DFT results

Within r2SCAN+rVV10, monoclinic potassium lead plutonium telluride (K₂PbPuTe₄) (P2/m, No. 10) is found to have a volume of 36.7 Å³ per atom.

Within PET-OMat-S (machine-learned potential), rhombohedral Co₂Ag₂Cu₃ intermetallic (R3m, No. 160) (at 6 gigapascals) is found to have a volume of 12.9 Å³ per atom.

Within r2SCAN meta-GGA, tetragonal lanthanum antimonide (LaSb₂) (P4/nmm, No. 129) (non-spin-polarized) is found to have a volume of 31.1 Å³ per atom.

Within r2SCAN+rVV10, rhombohedral H₂I₂Pa (R-3m, No. 166) is found to have a volume of 22.8 Å³ per atom.

Within r2SCAN meta-GGA, orthorhombic CaLaSn₂ intermetallic (Amm2, No. 38) is found to have a volume of 31.2 Å³ per atom.

Within GGA-PBEsol, Sr2PtPd3 (R-3m) is found to have a volume of 19.5 Å³ per atom.

Within MACE-MPA-0 (machine-learned potential), rhombohedral C₃GeSi₁₀ (R3m, No. 160) is found to have a volume of 16.4 Å³ per atom.

Within r2SCAN+rVV10, orthorhombic BaO₄ (Immm, No. 71) is found to have a volume of 16.4 Å³ per atom.

Experimentally, Zn2AuCu (Fm-3m) has a volume of 14.38 Å³/atom (diffraction). Zn2AuCu (P4/mmm) was studied in GGA-PBEsol, where its volume equals 13.8 Å³ per atom.

orthorhombic O₂SY₂ (Immm, No. 71) was studied in HSE06 hybrid DFT, where its volume equals 19.2 Å³ per atom.

InB4P3As2 (R3m) was studied in rev-vdW-DF2, where its volume equals 15.1 Å³ per atom.

Within GGA-PBEsol, MoSi2-type AlAu₂ (I4/mmm, No. 139) (+3% (110) biaxial strain) is found to have a volume of 16.5 Å³ per atom.